Computed values

When Y2Rh3IrSi4 (P-4m2) is calculated with r2SCAN, the bare intraband plasma frequency ħω_p is 3.90 eV, the smallest principal value of unscreened ħω_p is 3.63 eV, the plasmonic quality factor −ε_1/ε_2 at 633 nm is 0.06, the percentage of solar radiation absorbed by an opaque slab is 43 %, the light transmittance τ_v of a 10 nm layer is 29 % and the mean ε2 over 800–2500 nm (interband only, no Drude term) is 30.
We ran r2SCAN on Ti3FeRh2 (Cmmm) and found that its saturation magnetization is 0.16 T and its spin polarisation at the Fermi level is 30 %.
When amorphous Sb25Ge21Se54 is calculated with r²SCAN with HSE06's shift (remark: a learned potential made the glass), the refractive index at 1550 nm is 3.279.
When Ca3MgPd8 (R3m) is calculated with r2SCAN, the ρλ product along the least favorable axis is 15.2 ×10⁻¹⁶ Ω m².
When Zn2MnS3 (Imm2) is calculated with r2SCAN, the maximum local magnetic moment is 4.16 Bohr magnetons, the saturation magnetization is 0.00 T and the ferromagnetic stabilization energy relative to the lowest competing magnetic order is -63 meV per magnetic atom.
We ran r²SCAN, against HSE06's band edges on a platinum-for-silver substitution in Ag3PS4 (Pmn21) and found that its donor depth below E_c is 1.53 eV, its acceptor ionization energy is 1.21 eV, its deepest defect level measured from the nearest band edge is 1.03 eV, its peak emission energy E_em of the defect is 0.83 eV and its classical carrier capture barrier ΔE_b is 0.45 eV.
We ran HSE06 on alpha-Sm (R-3m) and found that its cell volume per atom is 35.2 Å^3/atom. Measurements on Sm (R-3m) find a volume of 33.12 Å³/atom (diffraction).
We ran SOGGA11 on Ni4In3 (I4/mmm) (remark: doubtful) and found that its density of states within about 0.2 eV of the Fermi energy is 0.877 states/eV per atom.
When Au2Sb3 (R-3m) is calculated with r2SCAN, the g(E_F) is 0.47 per eV per atom.
We ran r2SCAN on Na6AsPS8 (Pm) (remark: doubtful) and found that its electron effective mass is 2.04 m₀.
We ran r²SCAN+rVV10 with HSE06 band edges on Cmm2 V2MoO8(010) on F-43m InP(111)B and found that its band offset VBM(V2MoO8) − VBM(InP) is -1.80 eV and its band offset CBM(V2MoO8) − CBM(InP) is -1.24 eV.
We ran r2SCAN on UPdIn (P-62m) and found that its intraband plasma frequency is 1.46 eV, its square root of the mean-square Fermi velocity is 1.72 ×10⁵ m/s, its electrical resistivity times electron MFP is 45.9 ×10⁻¹⁶ Ω m², its plasma frequency along the direction where it is lowest is 1.42 eV, its ω_p,max is 1.53 eV and its product of bulk resistivity and mean free path (ρ_0λ) along the optimal axis is 45.5 ×10⁻¹⁶ Ω m².
We ran r2SCAN on Rb5ThO5 (C2/m) and found that its number of 2p electrons per oxygen atom in filled states is 5.0 and its centre of gravity of the occupied O 2p states with respect to the Fermi energy is -1.15 eV.
When CoPt2Cu2 (P-3m1) is calculated with PBEsol, the cell volume per atom is 13.0 Å^3/atom.
We ran r2SCAN on CaZnHf2N4 (Cmcm) and found that its Zn NQCC (absolute value) is 5.05 MHz, its highest-frequency Zn NQR line is 1.44 MHz, its EFG tensor eigenvalue V_zz for Hf is 8.06 ×10²¹ V/m², its electric field gradient asymmetry η at the hafnium nucleus is 0.00, its Hf NQCC (absolute value) is 657 MHz and its highest-frequency Hf NQR line is 141 MHz.
When YSc2Se4 (P2/m) is calculated with r2SCAN, the intraband plasma frequency is 3.35 eV, the square root of the mean-square Fermi velocity is 6.01 ×10⁵ m/s, the electrical resistivity times electron MFP is 26.8 ×10⁻¹⁶ Ω m², the plasma frequency along the direction where it is lowest is 2.93 eV, the ω_p,max is 3.62 eV and the product of bulk resistivity and mean free path (ρ_0λ) along the optimal axis is 24.2 ×10⁻¹⁶ Ω m².
When Sc6MgNi5 (Cmmm) is calculated with r2SCAN, the wavelength of the reflectance dip is 580 nm and the R at the reflectance dip is 35 %.
When a C15 ZrW2(110)/orthorhombic NdRhO3(100) Schottky contact is calculated with r²SCAN+rVV10 with HSE06 band edges (remark: this method failed a lab check: a barrier's change between two metals on one substrate; 4f levels left out), the n-SBH is 1.07 eV and the p-SBH is 1.19 eV.
When S on F's site in Zr(PO4)F (C2/c) (in the growth that favours it most) is calculated with r²SCAN with HSE06 band edges (remark: further charges may be stable), the defect formation enthalpy with the Fermi energy at midgap is 1.93 eV.
We ran r2SCAN on La2AgS4 (P21/c) and found that its DOS effective mass m_d* of the conduction band is 3.1 m₀, its conduction-band effective DOS at 300 K is 1.4e+20 per cm³, its CB1–CB2 separation is 0.00 eV, its m_h is 2.2 m₀, its effective hole mass for density of states calculations is 5.0 m₀ and its N_v at 300 K is 2.8e+20 per cm³.
We ran r²SCAN shifted to the HSE06 gap on PbHfS3 (Pnma) and found that its computed absorption threshold measured from the band-gap energy is 0.46 eV, its direct absorption edge (α = 10 μm⁻¹) is 3.00 eV, its direct absorption coefficient at 589 nm is 0.00 per μm and its limiting efficiency of a 0.5-micrometre-thick solar cell based on the direct absorption spectrum is 10.9 %.
We ran r2SCAN on Sc4ZnGa3 (R-3m) (remark: metallic, and in good metals electrons carry most of the heat) and found that its Pugh's ratio B/G is 1.89, its v_l is 5.32 km/s, its transverse elastic wave velocity v_t is 2.96 km/s, its average speed of sound is 3.30 km/s, its Debye temperature T_D is 371 K and its minimum lattice contribution to the thermal conductivity is 0.89 W m⁻¹ K⁻¹.
When Cs3CrH6 (Fm-3m) is calculated with r2SCAN, the antiferromagnetic-to-paramagnetic transition temperature is 4.3 K, the magnetic ordering temperature in the mean-field approximation is 5.8 K, the θ_CW is -7.3 K and the spin wave (SW) bandwidth W_SW is 1.1 meV.
We ran rVV10 on CH2N4 (P1) and found that its lowest optical phonon frequency at Γ (imaginary shown as negative) is 132.2 cm^-1.
When AgZnGaS3 (Cm) is calculated with r2SCAN, the elastic stiffness C44 is 32.5 GPa, the elastic stiffness C55 is 27.5 GPa, the elastic stiffness C66 is 17.4 GPa, the elastic stiffness C15 is 0.1 GPa, the elastic stiffness C25 is -7.0 GPa and the elastic stiffness C35 is 11.8 GPa.
When ZnInAsSe (R3m) is calculated with r2SCAN, the lattice contribution to the thermal conductivity along a at 300 K (Boltzmann transport, r2SCAN functional) is 8.97 W m⁻¹ K⁻¹, the κ_lat,b (300 K, BTE, r2SCAN) is 8.97 W m⁻¹ K⁻¹, the c-axis phonon thermal conductivity κ_ph at T = 300 K (Boltzmann transport equation, r²SCAN meta-GGA) is 9.19 W m⁻¹ K⁻¹, the Λ_50 at 300 K (phonon BTE, r2SCAN) is 100.6 nm, the directionally averaged lattice thermal conductivity κ_l at 300 K for a monoisotopic composition (Peierls–Boltzmann equation, r2SCAN) is 9.15 W m⁻¹ K⁻¹ and the τ_4ph⁻¹/τ_tot⁻¹ for heat-carrying modes (r2SCAN-BTE, T = 300 K) is 14.2 %.
When Ba2CaAl (P4/mmm) is calculated with r2SCAN, the basal-plane ρ_e-ph at 300 K is 40.77 μΩ·cm, the c-axis ρ_e-ph at 300 K is 98.23 μΩ·cm, the λ_ep is 0.351 and the electronic mean free path at T = 300 K is 5.631 nm.
We ran rVV10 on C14H10N4O4 (P-1) (at 1 GPa) and found that its unit cell dimension a is 3.541 Å, its b-axis lattice constant is 7.450 Å, its c is 11.93 Å, its ρ is 1.621 g/cm3 and its mean nearest-neighbour (NN) spacing is 1.149 Å. As measured, C14H10N4O4 (P-1) has a = 3.684, b = 7.582, c = 12.451 Å (single crystal, 298 K, single-crystal X-ray diffraction, on the paper's own axes).
We ran r2SCAN on IrSiP (Pmn21) and found that its ΔE_f is -0.64 eV atom⁻¹.
When Ti2Mn3Ga (P63/mmc) is calculated with r2SCAN, the cell volume per atom is 14.6 Å^3/atom.
We ran r2SCAN on PdSnS (Pca21) and found that its cell volume per atom is 19.6 Å^3/atom.
We ran r2SCAN on NaPdF3 (Pnma) and found that its ΔE_f is -2.06 eV atom⁻¹.